Formula	Symmetry	Case	Method	Remark	Result	observed
orthorhombic NbTlK₂O₄	#42	-	r²SCAN + SOC	-	spin splitting ΔE_VB 0.00 meV; conduction-electron spin splitting 270 meV	-
TiCo4Al	F-43m	-	r2SCAN meta-GGA	-	Ti 3d PDOS at E_F (states/eV/Ti atom) 0.75; Co 3d PDOS at E_F (states/eV/Co atom) 1.18; Al 3p PDOS at E_F (states/eV/Al atom) 0.36	-
trigonal Bi₃SBr₇	#156	-	HSE06 hybrid DFT	-	computed 1L band gap 3.02 eV	-
double perovskite MoNiBa₂O₆	-	neutral Ba vacancy (VBa), under barium-rich conditions	r²SCAN+U	-	energy of formation 9.94 eV	-
trigonal MoTaHfO₆	#163	T = 300 K	r²SCAN+U	-	κ_ph 12 W m-1 K-1; lattice contribution to thermal conductivity in the isotopically pure limit 12 W m-1 K-1; lattice thermal conductivity at a grain size of 100 nm 6.1 W m-1 K-1; phononic thermal diffusivity 4.4 mm²/s; C_V 2.60 MJ/(m³ K); mode-heat-capacity-weighted average anharmonic linewidth as a percentage of frequency 1.8	-
ZrCo4Pt	F-43m	-	r2SCAN meta-GGA	-	400–700 nm absorption cross section per volume of a sphere in water in the small-particle limit 13 μm²/μm³; 700–1350 nm absorption cross section per volume of a sphere in water in the small-particle limit 3.7 μm²/μm³	-
CaLa2Zn	P4/mmm	-1.6% biaxial strain in the (100) plane	HSE06 hybrid DFT	-	lowest Γ-point phonon frequency excluding acoustic modes (imaginary reported as negative) 79.15 cm-1	-
Pt3Ga5Ge	C2/c	-	r2SCAN meta-GGA	-	number of electrons in occupied 5d states per Pt atom 8.9; normalized first moment of the occupied Pt 5d projected density of states about E_F -4.09 eV; number of electrons in occupied 4s states per Ga atom 1.1; normalized first moment of the occupied Ga 4s projected density of states about E_F -6.83 eV; number of electrons in occupied 4p states per Ga atom 2.0; normalized first moment of the occupied Ga 4p projected density of states about E_F -4.12 eV	-
rhombohedral ScAg₆F₁₂	#148	-	r2SCAN meta-GGA	-	rigidity modulus 14.7 GPa; Young's modulus 41.0 GPa; Poisson's ratio (μ) 0.39; density 5.46 g/cm³; bulk modulus B 62.0 GPa; universal anisotropy index A^U 0.33	-
tetragonal CrNiMg₁₄O₁₆	#123	-	r²SCAN+U	-	mean atoms-in-molecules (AIM) basin volume for Mg 4.5 Å³; mean atoms-in-molecules (AIM) basin volume for Ni 9.2 Å³; mean atoms-in-molecules (AIM) basin volume for Cr 8.6 Å³; mean atoms-in-molecules (AIM) basin volume for O 13.7 Å³	-
orthorhombic Cr₂SeSCl₂	#25	-	r²SCAN+rVV10 shifted to the HSE06 gap	-	threshold energy for direct absorption of 10 per micrometer 1.63 eV; α_dir(589 nm) 20 per μm; maximum theoretical PV efficiency for a 0.5-micrometer-thick absorber (direct absorption only) 29.7 %	-
tetragonal germanium diselenide (GeSe₂)	#122	-	HSE06 hybrid DFT	-	computed energy gap 2.59 eV	GeSe2 (P21/c): band gap 2.74 eV (at an unstated temperature)
monoclinic Zn₃GeF₈	#8	-	r2SCAN meta-GGA	-	electric field gradient V_zz at Ge -17.8 ×10²¹ V/m²; asymmetry parameter η of the Ge EFG tensor 0.14; magnitude of e²qQ/h at the Ge site 84.5 MHz; maximum germanium nuclear quadrupole resonance (NQR) frequency 14.1 MHz	-
KScHBP2O9	P-1	-	r2SCAN meta-GGA	-	C11 118 GPa; C12 33.7 GPa; C13 37.4 GPa; C22 79.8 GPa; C23 56.8 GPa; C33 102 GPa	-
AuSe6Br2	P-1	-	r²SCAN+rVV10 shifted to the HSE06 gap	-	zero-frequency electronic refractive index 3.33; high-frequency relative permittivity 11.1; refractive index at 589 nm 2.93; long-wavelength birefringence 1.442; birefringence value (Δn) at λ = 589 nm 0.801; threshold energy for direct absorption of 1 per micrometer 1.04 eV	-
HZO (HfZrO₄)	#4	O vacancy (VO), crystallographic site 2a located at 0.43, 0.14, 0.37	r²SCAN with HSE06 band edges	further charges may be stable	charge-state transition level (2+/+) referenced to the VBM 3.52 eV; charge-state transition level (2+/+) under the CBM 2.19 eV; charge-state transition level (+/0) referenced to the VBM 4.04 eV; charge-state transition level (+/0) under the CBM 1.66 eV; charge-state transition level (0/−) referenced to the VBM 4.91 eV; charge-state transition level (0/−) under the CBM 0.80 eV	-
monoclinic scandium chloride (ScCl₃)	#12	-	r²SCAN+rVV10	-	rigidity modulus 9 GPa; Young's modulus 24 GPa	-
monoclinic Au₄Ba₃P₂	#12	-	r²SCAN+rVV10	-	400–700 nm absorption cross section per volume of a sphere in water in the small-particle limit 17 μm²/μm³; 700–1350 nm absorption cross section per volume of a sphere in water in the small-particle limit 6.5 μm²/μm³	-
amorphous 63.9Al₂O₃-27.9SiO₂-8.2SrO (mol%)	-	-	r²SCAN+rVV10	a learned potential made the glass; this method failed its lab check; its conductivities tend to be low	Allen-Feldman thermal conductivity at 600 K 1.52 W m-1 K-1	-
trigonal InPdU	#157	neutral U vacancy (VU), 27-site supercell	rVV10	-	DOS near E_F (about ±0.4 eV) 1.681 states/eV per atom; spin polarization P close to the Fermi level 59.93 %; total spin moment per cell 18.6 μ_B; maximum site-projected spin moment 2.113 μ_B	-
tetragonal VMnMg₁₄O₁₆	#123	-	r²SCAN+U	-	root mean square atomic displacement (Mg, ∥ c, 298 K) 0.064 angstrom; rms displacement of Mg perpendicular to c at 298 K 0.064 angstrom; root mean square atomic displacement (Mn, ∥ c, 298 K) 0.059 angstrom; rms displacement of Mn perpendicular to c at 298 K 0.064 angstrom; root mean square atomic displacement (V, ∥ c, 298 K) 0.052 angstrom; rms displacement of V perpendicular to c at 298 K 0.054 angstrom	-
monoclinic RhMnTe₄	#10	-	r²SCAN+rVV10	-	C44 24.2 GPa; C55 15.6 GPa; C66 19.2 GPa; C15 -1.3 GPa; C25 -7.4 GPa; C35 8.5 GPa	-
tetragonal PtSnS₄	#115	-	optB88-vdW	-	relative energy vs. Imma ordering -3.345 meV per atom	-
monoclinic Hf₈C₃N₄	#12	-	r2SCAN meta-GGA	-	density 13.20 g/cm³; energy relative to competing phases 25 meV per atom; cohesive energy per atom 7.70 eV atom⁻¹; DOS(E_F) 0.18 per eV per atom	-